| compound | space group | case | method | remark | result | experiment |
|---|---|---|---|---|---|---|
| Al8GeO14 | Pmc21 | (001) surface | r²SCAN | may be polar | specific surface energy 1.35 J/m^2 | - |
| Sc$_{5}$Al$_{2}$Bi | I4/mcm, tetragonal | - | r²SCAN | - | D(E$_{F}$) with spin-orbit interaction 0.65 per eV per atom | - |
| Ga$_{7}$BN$_{8}$ | Cm, monoclinic | Ga$_{\mathrm{N}}$, 4b lattice site, (x, y, z) = (0.08, 0.28, 0.53), growth limit where this defect forms most easily | r2SCAN with HSE06 band edges | further charges may be stable | E$_{form}$ at the VBM (q = -2) 10.90 eV | - |
| orthorhombic BaTiO$_{3}$(010) grown on SnO(001) | - | - | r2SCAN+rVV10 with HSE06 band edges | - | VBO (film − the substrate) -3.01 eV; CBO (film − the substrate) 0.27 eV | - |
| Sr2ScPt3As4 | P-4m2 | - | r²SCAN | metallic, and in good metals electrons carry most of the heat | ratio of bulk to shear moduli (K/G) 2.79; speed of sound (longitudinal) 4.03 km s⁻¹; transverse speed of sound 1.98 km s⁻¹; mean sound speed 2.23 km s⁻¹; Debye characteristic temperature 241 K; minimum lattice thermal conductivity 0.59 W/mK | - |
| V$_{2}$Si | Pnma, orthorhombic | - | r²SCAN | - | elastic stiffness C11 322 GPa; elastic stiffness C12 143 GPa; elastic stiffness C13 113 GPa; elastic stiffness C22 347 GPa; elastic stiffness C23 150 GPa; elastic stiffness C33 346 GPa | - |
| CoCu$_{5}$ | P4/mmm, tetragonal | - | HSE | doubtful: the result may have an error that comes from the set-up or the analysis | minimum optical phonon frequency ω$_{min}$ at the Γ point (imaginary modes negative) -131.9 cm⁻¹ | - |
| RbGeNbS$_{5}$ | P$\bar{1}$, triclinic | - | r2SCAN+rVV10 | - | 4p orbital population per Rb atom (occupied states) 6.0; barycentre of the filled part of the Rb 4p band referenced to the valence band edge E$_{v}$ -9.86 eV; 4s orbital population per Ge atom (occupied states) 1.2; barycentre of the filled part of the Ge 4s band referenced to the valence band edge E$_{v}$ -9.53 eV; 4p orbital population per Ge atom (occupied states) 2.2; 4d orbital population per Nb atom (occupied states) 3.7 | - |
| Zn$_{2}$GeSiN$_{4}$ | I$\bar{4}$, tetragonal | - | r²SCAN | - | ratio of bulk to shear moduli (K/G) 1.76; speed of sound (longitudinal) 8.00 km s⁻¹; transverse speed of sound 4.55 km s⁻¹; mean sound speed 5.05 km s⁻¹; Debye characteristic temperature 682 K; minimum lattice thermal conductivity 2.0 W/mK | - |
| GeTaSe$_{4}$ | P2/c, monoclinic | - | r2SCAN+rVV10 | - | crystal density 6.09 g/cc; energy relative to the most stable decomposition products 31 meV/atom; cohesion energy 4.46 eV/atom; DOS at the Fermi level 0.15 per eV per atom | - |
| Ba2BiMgO6 | Fm-3m | - | r²SCAN | - | magnetisation μ$_{0M}$ 0.080 T; spin polarisation at the Fermi level -100 % | - |
| rhombohedral KZn2(BO3)Cl2 | #155 | - | r²SCAN | - | bulk modulus B$_{0}$ 34 GPa | - |
| BaNi$_{2}$P$_{2}$ | I4/mmm, tetragonal | +2.4% (001) biaxial strain | GGA-PBEsol | - | strain along the (001) plane normal -2.750 % | - |
| Tl$_{2}$CaPbI$_{6}$ | R3, rhombohedral | - | r2SCAN+rVV10 | - | average Bader volume of Tl 35.1 Å3; average Bader volume of Ca 14.7 Å3; average Bader volume of Pb 26.6 Å3; average Bader volume of I 53.0 Å3 | - |
| CdMg$_{4}$S$_{4}$Se | I$\bar{4}$m2, tetragonal | -1.5% (110) biaxial strain | optB86b-vdW | - | volume 23.7 A^3/atom | - |
| ScAl$_{2}$F$_{9}$ (01$\bar{1}$1) surface | P$\bar{3}$m1, trigonal | a half-occupied layer of F termination above F and ScAl$_{2}$F$_{6}$, from the bulk band edges | HSE | - | surface IP 12.50 eV | - |
| ordered MnAs$_{0.25}$P$_{0.75}$ | Pmm2, orthorhombic | - | HSE | - | calculated energy band gap 0.00 eV | - |
| FeGa2SnO6 | P1 | - | r2SCAN+U | - | magnitude of m$_{s}$(Fe) with SOC 3.41 Bohr magnetons; total spin moment (SOC included) 4.00 μB per formula unit | - |
| Rh$_{2}$GeSb | P2$_{1}$/m, monoclinic | recoil-free γ-ray resonance absorption by antimony-121 | r²SCAN | - | isomeric shift of Sb referred to InSb 1.19 mm/s; Mössbauer quadrupole coupling of antimony 5.59 mm/s; principal EFG component V$_{zz}$ at the Sb site 12.7 ×10²¹ V/m²; asymmetry parameter of the electric field gradient at Sb 0.98 | - |
| Pd2InSn | Pmmn | - | r²SCAN | - | formation energy per atom -0.49 eV/atom | - |
| Sc$_{4}$SiSe$_{3}$ | I4/mmm, tetragonal | - | r²SCAN | - | 3d orbital population per Sc atom (occupied states) 1.9; centroid of the occupied Sc 3d PDOS (E$_{F}$ = 0) -3.14 eV; 3p orbital population per Si atom (occupied states) 3.4; centroid of the occupied Si 3p PDOS (E$_{F}$ = 0) -2.27 eV; 4p orbital population per Se atom (occupied states) 4.7; centroid of the occupied Se 4p PDOS (E$_{F}$ = 0) -4.97 eV | - |
| wolframite-type manganese(II) tungstate | - | - | HSE | - | volume 11.6 A^3/atom | volume 11.58 Å³/atom (diffraction) |
| Cu$_{3}$GeS$_{4}$ | I$\bar{4}$2m, tetragonal | - | r²SCAN | - | unscreened Drude plasma frequency ħω_p 2.92 eV; lowest plasmon energy 1.30 eV; optical transparency window width ΔE above the plasmon 0.65 eV; α$_{s}$ (opaque sample) 69 %; visible light transmittance of a 10 nm film 67 %; hyperbolic spectral bandwidth Δ(ħω) 0.00 eV | - |
| SrHAt | P4/nmm, tetragonal | - | r2SCAN+rVV10 | - | hole effective mass m$_{h}$* in the (001) plane 1.4 m₀; effective hole mass along the crystallographic c axis 0.29 m₀ | - |